First-principles data

With r²SCAN+rVV10, we obtain for Cs3TaTe2S2 (space group Fmm2) an electron mass (along b) of 0.60 m_e, an electron mass (along a) of 1.3 m_e and an electron mass (along c) of 1.9 m_e.
Calculations on Mn2PdCl8 (space group C2/m) with r²SCAN+U+rVV10 shifted to the HSE06 gap yield a theoretical onset above band gap of 0.03 eV, an onset of direct absorption at 10 per μm of 2.00 eV and an efficiency of an ideal solar cell 0.5 μm thick by direct absorption of 22.8 %.
With r²SCAN+rVV10 with HSE06 band edges, we obtain for Pmmn CuTe(001) on C2/c Y2SiO5(11-1) (remark: this method failed a lab check: a barrier's change between two metals on one substrate) an electron barrier of 4.15 eV and a hole barrier of 2.41 eV.
Calculations on SrPd2S4 (space group P21/m) with r2SCAN meta-GGA yield a mean Bader charge (Sr) of 1.58 e, a mean Bader charge (Pd) of 0.34 e and a mean Bader charge (S) of -0.57 e.
Calculations on n-type conduction in Mg2HgTe3 (space group Cc) with HSE06 + spin-orbit coupling yield a highest power factor over relaxation time (300 K) of 2.4 ×10¹⁰ W/(m K² s), a highest power factor over relaxation time (600 K) of 9.1 ×10¹⁰ W/(m K² s) and a highest power factor over relaxation time (900 K) of 19 ×10¹⁰ W/(m K² s).
Calculations on Y3TeO7 (space group Cmcm) with r2SCAN meta-GGA yield a field gradient Vzz (Te) of 13.4 ×10²¹ V/m² and a field gradient's asymmetry (Te) of 0.09.
With r2SCAN meta-GGA, we obtain for Ba2Sr(BO3)2 (space group R-3m) (at 300 K) a frequency below which heat is carried in 100 nm grains (50%) of 62 cm-1 and a frequency below which heat is carried in 100 nm grains (90%) of 202 cm-1.
Calculations on HgBiSb (space group P21/m) with r²SCAN+rVV10 yield an elastic constant (C44) of 14.0 GPa, an elastic constant (C55) of 8.7 GPa, an elastic constant (C66) of 4.1 GPa, an elastic constant (C15) of -1.2 GPa, an elastic constant (C25) of 0.0 GPa and an elastic constant (C35) of -9.1 GPa.
Calculations on NaAg3ZrTe4 (space group P-43m) with r²SCAN+rVV10 yield a theoretical least direct gap with spin-orbit coupling of 2.20 eV.
Calculations on MnPd2Te6 (space group C2/m) with r²SCAN+rVV10 yield a volume of 26.7 Å³/atom.
Calculations on La3CuSiS7 (space group P63) with r2SCAN meta-GGA (remark: without LO-TO splitting) yield a highest zone-center phonon frequency of 546 cm-1.
Calculations on Na3TeF (space group Pm-3m) (+2.4% uniaxial strain along [111]) with r2SCAN meta-GGA yield a lowest optical phonon at the zone centre (negative if imaginary) of 100.4 cm⁻¹, a mean electronic relative permittivity of 3.699, a long-wavelength refractive index (mean over directions) of 1.923 and a birefringence (extraordinary less ordinary index) of 0.018.
Calculations on RbClF (space group I4/mmm) with PBEsol+D3(BJ) yield an elastic constant C13 of 11.79 GPa, an elastic constant C33 of 85.06 GPa, an elastic constant C44 of 5.91 GPa, a Poisson's ratio (Hill average) of 0.314, a longitudinal speed of sound in a polycrystal of 3.732 km/s and a transverse speed of sound in a polycrystal of 1.944 km/s.
Calculations on Mg4Pd2Ga5 (space group P2/m) with r2SCAN meta-GGA yield an electrons per atom (filled shells, Pd 4d) of 9.5, a band centre from the Fermi level (filled shells, Pd 4d) of -3.44 eV, an electrons per atom (filled shells, Ga 4s) of 1.3, a band centre from the Fermi level (filled shells, Ga 4s) of -6.14 eV, an electrons per atom (filled shells, Ga 4p) of 2.5 and a band centre from the Fermi level (filled shells, Ga 4p) of -3.38 eV.
With HISS, we obtain for a (10-10)-oriented surface of YAgSe2 (space group P-3m1) (13.9 Å film) a surface electron affinity of 3.87 eV.
With r2SCAN meta-GGA, we obtain for Co on Hf's site in amorphous HfAl2O5 (mean over sites, Fermi level at the valence band's top, against fcc Co and hcp Hf) (remark: the same calculation in HSE06 failed its lab check; a learned potential made the glass) a formation energy (charge +1) of 9.16 eV, a formation energy (charge 0) of 9.53 eV, a formation energy (charge -1) of 10.22 eV, a formation energy (charge -2) of 12.23 eV and a formation energy (charge -3) of 16.65 eV.
With r²SCAN with HSE06 band edges, we obtain for phosphorus replacing nitrogen in sinoite (Si2ON2) (in the growth that favours it most) (remark: further charges may be stable) a formation energy with Fermi level in mid gap of 2.18 eV.
Calculations on LaZn2PN4 (space group I-42m) with r2SCAN meta-GGA yield an electron mass (in the ab plane) of 0.34 m_e and an electron mass (along c) of 0.38 m_e.
With r²SCAN + spin-orbit coupling, we obtain for FeH3 (space group Pm-3m) a magnetic anisotropy constant of 2.53 MJ/m³ and a magnetic anisotropy energy of 0.30 meV per magnetic atom.
Calculations on BaSr3S4 (space group P4/mmm) with DFT-LDA yield a lowest optical phonon at the zone centre (negative if imaginary) of 52.96 cm⁻¹.
Calculations on Sr5Nb4O15 (space group P321) with HSE06 hybrid DFT yield a theoretical band gap of 4.34 eV. When Sr5Nb4O15 (P-3c1) is measured, the band gap is 4.04 eV (powder, diffuse reflectance onset).
Calculations on CaSn(SO4)2 (space group P-3m1) with r2SCAN meta-GGA yield a nearest neighbours (S–O) of 1.46 Å, a nearest neighbours (Sn–O) of 2.47 Å and a nearest neighbours (Ca–O) of 2.48 Å.
With r2SCAN meta-GGA, we obtain for GaBF4 (space group I-42m) (remark: without LO-TO splitting) a highest zone-center phonon frequency of 1018 cm-1.
Calculations on LaMgZn2Al (space group I-4m2) with r2SCAN meta-GGA yield an interband ε2 (0.5 eV) of 47, an interband ε2 (0.75 eV) of 49, an interband ε2 (1 eV) of 26, an interband ε2 (1.25 eV) of 21, an interband ε2 (1.5 eV) of 24 and an interband ε2 (2 eV) of 22.